Computed values

Ti$_{2}$Mo$_{4}$Sn$_{3}$C$_{3}$ [C2/c, #15] by r2SCAN => energy above the convex hull 101 meV per atom, E$_{coh}$ per atom 5.66 eV/atom, electronic density of states at the Fermi level N(E$_{F}$) 0.60 per eV per atom, unenhanced Sommerfeld coefficient γ 16.9 mJ/(mol K²), ρ$_{calc}$ 8.17 g/cm3, formation energy with SOC -0.279 eV/atom
YPd$_{5}$Si [P4/mmm, #123] by r2SCAN => energy above the convex hull 0.0 meV per atom, E$_{coh}$ per atom 5.02 eV/atom, electronic density of states at the Fermi level N(E$_{F}$) 0.14 per eV per atom, unenhanced Sommerfeld coefficient γ 2.24 mJ/(mol K²), ρ$_{calc}$ 9.44 g/cm3
Ca$_{3}$Sn$_{4}$Te$_{8}$ [C2/m, #12] by r²SCAN+rVV10 => energy above the convex hull 58 meV per atom, E$_{coh}$ per atom 3.57 eV/atom, electronic density of states at the Fermi level N(E$_{F}$) 0.23 per eV per atom, unenhanced Sommerfeld coefficient γ 8.0 mJ/(mol K²), ρ$_{calc}$ 5.40 g/cm3, formation energy with SOC -0.859 eV/atom
Hf$_{4}$MnCu [P4/mmm, #123] by r2SCAN => energy above the convex hull 52 meV per atom, E$_{coh}$ per atom 5.50 eV/atom, electronic density of states at the Fermi level N(E$_{F}$) 0.68 per eV per atom, unenhanced Sommerfeld coefficient γ 9.60 mJ/(mol K²), ρ$_{calc}$ 12.04 g/cm3, formation energy with SOC -0.078 eV/atom
a-(ZrO$_{2}$)$_{0.659}$(Y$_{2}$O$_{3}$)$_{0.117}$(TiO$_{2}$)$_{0.223}$ by r²SCAN+rVV10 (remark: a learned potential made the glass) => vibrational entropy at 300 K 2.26 k_B per atom, zero-point energy (ZPE) 68.1 meV per atom
BiSc2MoO8 [Cmmm] by r2SCAN => energy above the convex hull 103 meV per atom, E$_{coh}$ per atom 5.75 eV/atom, electronic density of states at the Fermi level N(E$_{F}$) 0.14 per eV per atom, unenhanced Sommerfeld coefficient γ 3.8 mJ/(mol K²), ρ$_{calc}$ 5.82 g/cm3, formation energy with SOC -2.485 eV/atom
BeCu$_{4}$S$_{5}$ [R3m, #160] by PBEsol+DMFT => Sommerfeld constant 14.47 mJ/(mol K²)
BaCoSn3 [I4mm] by PBEsol+DMFT => Sommerfeld constant 7.515 mJ/(mol K²)
LaZnAl$_{11}$O$_{19}$ [P6$_{3}$mc, #186] by r2SCAN => vibrational entropy at 50 K 10 J/(mol K), vibrational entropy at 100 K 58 J/(mol K), vibrational entropy at 200 K 214 J/(mol K), vibrational entropy at 298 K 394 J/(mol K), vibrational entropy at 600 K 832 J/(mol K), vibrational entropy at 1000 K 1210 J/(mol K)
Ba$_{2}$Co$_{2}$Zn [R$\bar{3}$m, #166] by PBEsol+DMFT => Sommerfeld constant 42.255 mJ/(mol K²)
ZrSe [Pnma, #62] by r2SCAN => vibrational entropy at 50 K 4.4 J/(mol K), vibrational entropy at 100 K 19.4 J/(mol K), vibrational entropy at 200 K 46.2 J/(mol K), vibrational entropy at 298 K 64.4 J/(mol K), vibrational entropy at 600 K 98.2 J/(mol K), vibrational entropy at 1000 K 123.4 J/(mol K)
cinnabar-type HgSe [P3221] by a learned potential, harmonic, on a structure that the potential relaxed and DFT didn't => upper edge divided by lower edge of the lowest-frequency gap in the phonon spectrum computed with a machine-learning force field (1 without a gap) 1.26, ZPE (MLIP) 19.8 meV per atom, vibrational contribution to the entropy at T = 298 K (ML potential) 96.8 J/(mol K); vs observed: HgSe (F-43m): standard entropy = 98.4 J/(mol K) (at 298.15 K)
EuMn$_{2}$P$_{2}$ [P$\bar{3}$m1, #164] by r2SCAN => energy above the convex hull 0.0 meV per atom, E$_{coh}$ per atom 4.10 eV/atom, electronic density of states at the Fermi level N(E$_{F}$) 0.43 per eV per atom, unenhanced Sommerfeld coefficient γ 5.05 mJ/(mol K²), ρ$_{calc}$ 5.40 g/cm3
AgZn alloyed with Bi at 1 of 10 Zn positions by r2SCAN (remark: it fails the test of stability) => (V$_{compound}$ − V$_{elements}$)/V$_{elements}$ -2.31 %, enthalpy of formation 0.0276 eV/atom, energy relative to competing phases 0.055 eV/atom
La$_{3}$YRu$_{2}$ [C2/m, #12] by r2SCAN => energy above the convex hull 83 meV per atom, E$_{coh}$ per atom 4.99 eV/atom, electronic density of states at the Fermi level N(E$_{F}$) 0.64 per eV per atom, unenhanced Sommerfeld coefficient γ 9.00 mJ/(mol K²), ρ$_{calc}$ 6.80 g/cm3
a-(Y$_{2}$O$_{3}$)$_{0.637}$(Al$_{2}$O$_{3}$)$_{0.133}$(HfO$_{2}$)$_{0.23}$ by r²SCAN+rVV10 (remark: a learned potential made the glass) => vibrational entropy at 300 K 2.43 k_B per atom, zero-point energy (ZPE) 64.5 meV per atom
Sr$_{2}$CrN$_{3}$ [P$\bar{1}$, #2] by r2SCAN => constant-volume heat capacity at 50 K 24.0 J/(mol K), constant-volume heat capacity at 100 K 58.2 J/(mol K), constant-volume heat capacity at 200 K 96.6 J/(mol K), constant-volume heat capacity at 298 K 116.4 J/(mol K), constant-volume heat capacity at 600 K 138.6 J/(mol K), constant-volume heat capacity at 1000 K 145.2 J/(mol K)
Rh$_{2}$Ni [Pmmn, #59] by PBEsol+DMFT => Sommerfeld constant 21.186 mJ/(mol K²)
WC-type ZrS [P$\bar{6}$m2, #187] by r2SCAN => energy above the convex hull 0.0 meV per atom, E$_{coh}$ per atom 6.18 eV/atom, electronic density of states at the Fermi level N(E$_{F}$) 0.07 per eV per atom, unenhanced Sommerfeld coefficient γ 0.34 mJ/(mol K²), ρ$_{calc}$ 5.72 g/cm3
Mg$_{3}$Au$_{4}$In [P4/mmm, #123] by r2SCAN => energy above the convex hull 15 meV per atom, E$_{coh}$ per atom 3.17 eV/atom, electronic density of states at the Fermi level N(E$_{F}$) 0.25 per eV per atom, unenhanced Sommerfeld coefficient γ 4.72 mJ/(mol K²), ρ$_{calc}$ 11.21 g/cm3, formation energy with SOC -0.519 eV/atom
Hf$_{3}$VCo$_{4}$ [P4/mmm, #123] by PBEsol+DMFT => Sommerfeld constant 42.384 mJ/(mol K²)
EuCu$_{2}$Sn$_{2}$ [C2/m, #12] by r2SCAN => energy above the convex hull 0.0 meV per atom, E$_{coh}$ per atom 3.70 eV/atom, electronic density of states at the Fermi level N(E$_{F}$) 0.60 per eV per atom, unenhanced Sommerfeld coefficient γ 7.00 mJ/(mol K²), ρ$_{calc}$ 7.97 g/cm3, formation energy with SOC -0.400 eV/atom
Cu$_{2}$TiSn [P6$_{3}$/mmc, #194] by r2SCAN => energy above the convex hull 69 meV per atom, E$_{coh}$ per atom 4.05 eV/atom, electronic density of states at the Fermi level N(E$_{F}$) 0.32 per eV per atom, unenhanced Sommerfeld coefficient γ 3.00 mJ/(mol K²), ρ$_{calc}$ 7.82 g/cm3, formation energy with SOC -0.115 eV/atom
Zr$_{5}$PdSb$_{3}$ [P6$_{3}$/mcm, #193] by r2SCAN => energy above the convex hull 0.0 meV per atom, E$_{coh}$ per atom 5.30 eV/atom, electronic density of states at the Fermi level N(E$_{F}$) 0.60 per eV per atom, unenhanced Sommerfeld coefficient γ 12.78 mJ/(mol K²), ρ$_{calc}$ 8.08 g/cm3, formation energy with SOC -0.832 eV/atom
HfTi$_{2}$Ni$_{2}$Pd$_{2}$As$_{4}$ [Pm, #6] by r2SCAN => energy above the convex hull 36 meV per atom, E$_{coh}$ per atom 4.82 eV/atom, electronic density of states at the Fermi level N(E$_{F}$) 0.13 per eV per atom, unenhanced Sommerfeld coefficient γ 3.3 mJ/(mol K²), ρ$_{calc}$ 8.48 g/cm3, formation energy with SOC -0.754 eV/atom
Sb2AsTe [R-3m] by r²SCAN+rVV10 => energy above the convex hull 106 meV per atom, E$_{coh}$ per atom 2.74 eV/atom, electronic density of states at the Fermi level N(E$_{F}$) 0.63 per eV per atom, unenhanced Sommerfeld coefficient γ 5.92 mJ/(mol K²), ρ$_{calc}$ 6.77 g/cm3, formation energy with SOC 0.047 eV/atom
V4Pt5Au [P4/mmm] by PBEsol+DMFT => Sommerfeld constant 22.66 mJ/(mol K²)
Pd$_{3}$InSb$_{8}$ [R$\bar{3}$, #148] by r²SCAN+rVV10 => energy above the convex hull 57 meV per atom, E$_{coh}$ per atom 3.44 eV/atom, electronic density of states at the Fermi level N(E$_{F}$) 0.47 per eV per atom, unenhanced Sommerfeld coefficient γ 13.4 mJ/(mol K²), ρ$_{calc}$ 8.00 g/cm3, formation energy with SOC -0.242 eV/atom
Mg$_{2}$Cr$_{3}$TiS$_{8}$ [R$\bar{3}$m, #166] by r2SCAN => vibrational entropy at 50 K 20 J/(mol K), vibrational entropy at 100 K 81 J/(mol K), vibrational entropy at 200 K 225 J/(mol K), vibrational entropy at 298 K 342 J/(mol K), vibrational entropy at 600 K 568 J/(mol K), vibrational entropy at 1000 K 743 J/(mol K)
Pd$_{5}$CuAg$_{2}$ [I4/mmm, #139] by r2SCAN => energy above the convex hull 79 meV per atom, E$_{coh}$ per atom 3.76 eV/atom, electronic density of states at the Fermi level N(E$_{F}$) 0.74 per eV per atom, unenhanced Sommerfeld coefficient γ 14.08 mJ/(mol K²), ρ$_{calc}$ 11.07 g/cm3
PdAl$_{2}$ [Pnma, #62] by r2SCAN => energy above the convex hull 51 meV per atom, E$_{coh}$ per atom 4.38 eV/atom, electronic density of states at the Fermi level N(E$_{F}$) 0.23 per eV per atom, unenhanced Sommerfeld coefficient γ 1.62 mJ/(mol K²), ρ$_{calc}$ 5.94 g/cm3
NbCrSi [Pnma] by r2SCAN => energy above the convex hull 0.0 meV per atom, E$_{coh}$ per atom 5.35 eV/atom, electronic density of states at the Fermi level N(E$_{F}$) 0.25 per eV per atom, unenhanced Sommerfeld coefficient γ 1.77 mJ/(mol K²), ρ$_{calc}$ 6.52 g/cm3; vs observed: NbCrSi (Fe2P type, P-62m): density = 6.6 g/cm³ (direct density measurement)